Calculated properties

Au2 Na1 Sb1 in Fm-3m | PBEsol | V/N 20 Å3/atom
Ca1 O3 Pt1 in Cmcm | r2SCAN | electronic contribution to the dielectric constant 6.39 | min. optical phonon freq. (Γ point) 107 cm⁻¹ | highest phonon frequency at Γ with the non-analytical term correction 694 cm⁻¹ | mean wavenumber of the polar vibrational modes 275 cm⁻¹
Ga3 In6 Ir2 La1 in P6/mmm | PBEsol | density ρ 9.29 g/cm3 | density of states at the Fermi energy 0.34 per eV per atom
Hf1 O4 Ti1 in Pmc21, neutral O interstitial, 24-atom cell | r2SCAN+rVV10 | computed maximum gap around the Fermi energy 3.269 eV | computed E_gap (HOMO-LUMO) 3.269 eV; vs experiment: Hf1 O4 Ti1 (orthorhombic, Pbcn): optical gap 3.42 eV (film, annealed, indirect allowed transition, XPS Hf:Ti 0.38:0.62, optical absorption)
Ga2 H1 La1 in P3m1 | r2SCAN | density ρ 6.46 g/cm3 | ΔE vs. competing phases -21 meV per atom | crystal binding energy relative to isolated atoms 3.69 eV atom⁻¹ | density of states at the Fermi energy 0.03 per eV per atom
B3 BeTe | PBEsol | harmonic mean of the directional hole effective masses 0.275 m₀ | polycrystalline shear modulus in the Voigt-Reuss-Hill approximation 40.69 GPa | Young's modulus (Voigt–Reuss–Hill average) 99.64 GPa | single-crystal elastic constant C11 99.90 GPa | single-crystal elastic constant C12 40.50 GPa; vs experiment: BeTe (F-43m): C11 89 GPa (film, Raman frequencies of folded acoustic phonons)
Al1 Cu2 In1 S4 in I-4 | HSE06 | computed VBM–CBM gap 2.1 eV
Ba3 F8 Sr1 in Pm-3m | PBEsol | CBM effective mass 0.63 m₀